DFT results

AlGeSb (P$\bar{3}$m1), cell parameters taken from GaGeSb by HSE → electronic DOS in a window of about ±0.2 eV centered on the Fermi energy 0.051 states/eV per atom
FeAs$_{2}$ (Pnnm), P at the As position (PAs) by r2SCAN with HSE06 band edges → no. of unpaired e⁻ (charge +1) 1, no. of unpaired e⁻ (charge 0) 0.00
Am$_{2}$Ge$_{2}$O$_{7}$ (Fd$\bar{3}$m) by r2SCAN shifted to the HSE06 gap → long-wavelength limit of the optical refractive index n$_{∞}$ 2.28, ion-clamped dielectric constant 5.22, refractive index at a wavelength of 589 nm 2.80, direct absorption edge (α = 1 μm⁻¹) 2.07 eV, computed E$_{onset}$ − E$_{g}$ 0.00 eV, direct absorption edge (α = 10 μm⁻¹) 2.35 eV
CaWON$_{2}$ (P1) by r2SCAN with spin–orbit coupling (remark: The undoped crystal's own electrons and holes change the coefficient by 10 μV/K or more up to 10¹⁸ per cm³ at 900 K, and the second set's often at heavier doping and lower temperature too. Those values hang on the gap, and on giving electrons and holes the same relaxation time. r2SCAN usually makes a gap too narrow. HSE06 gives these bands a gap of 1.62 eV) → Seebeck coefficient at zero doping and 600 K with 1/τ(E) ∝ DOS(E) -337 μV/K, Seebeck coefficient at zero doping and 900 K with 1/τ(E) ∝ DOS(E) -202 μV/K
Sc$_{2}$IrGa (Fm$\bar{3}$m) by r²SCAN → 400–700 nm absorption cross section per volume of a sphere in water in the small-particle limit 15 μm²/μm³, 700–1350 nm absorption cross section per volume of a sphere in water in the small-particle limit 6.9 μm²/μm³
Mg3Cd2ZnS6 (P-4m2) by HSEsol → computed E$_{g}$ (direct) 3.155 eV, m$_{h}$* (harmonic average over directions) 0.570 m_0
K2NiF4-type Ca$_{2}$SiO$_{4}$ by PET-OMat-S (machine-learned potential) → cell volume per atom 10.9 A^3/atom; vs experimental value: Ca2SiO4 (P21/c): volume = 12.37 Å³/atom (diffraction)
Mn$_{3}$Ni$_{2}$Rh (P$\bar{3}$m1) by G₀W₀@PBEsol → PBEsol+G0W0 quasiparticle lifetime of electrons 2 eV above the Fermi level 3.6 fs, PBEsol+G₀W₀ inelastic mean free path (IMFP) of 2 eV electrons 1.1 nm, PBEsol+G₀W₀ inelastic mean free path (IMFP) of 5 eV electrons 0.9 nm, τ$_{h}$ at 2 eV (G₀W₀, PBEsol starting point) 3.9 fs, hole inelastic mean free path at 2 eV (G0W0 on top of PBEsol) 0.7 nm, majority/minority spin ratio of the hot-electron mean free path at 2 eV from one-shot GW on top of PBEsol 17.9
MoRh$_{2}$Pd (Pmmn) by r²SCAN → real dielectric function ε$_{1}$(633 nm) 4.5, Im(ε) at 633 nm 51
half-Heusler HfRhSb(111), outermost layer Sb, subsurface Rh, from the bulk band edges by r²SCAN → surface electron affinity 3.66 eV
CsAgMnSe$_{2}$ (I$\bar{4}$m2) by HSE → computed band gap E$_{g}$ 2.49 eV
tetragonal InGaP$_{2}$(112) [zincblende (110)]/orthorhombic LaGaO$_{3}$(100) junction by r2SCAN+rVV10 with HSE06 band edges → E$_{v}$(InGaP$_{2}$) - E$_{v}$(LaGaO$_{3}$) 3.44 eV, E$_{c}$(InGaP$_{2}$) - E$_{c}$(LaGaO$_{3}$) -0.29 eV
Ba$_{4}$Sr$_{5}$Ir (I4/mmm) by r²SCAN → avg. Bader charge (Ba) 0.13 e, avg. Bader charge (Sr) 0.53 e, avg. Bader charge (Ir) -3.16 e
TaNb$_{12}$Pd$_{3}$ (Pmmm) by r²SCAN → spectral extent of optical hyperbolicity 0.00 eV, average imaginary part of the interband relative permittivity (800–2500 nm) 76
Nb$_{4}$ZrSTe$_{9}$ (Cm) by HSE → electronic DOS in a window of about ±0.4 eV centered on the Fermi energy 0.293 states/eV per atom
Ca$_{4}$PtGa$_{3}$ (Pmm2) by PBEsol with spin–orbit coupling → phonon energy ħω below which 50% of the resistivity ρ(77 K) arises 7.9 meV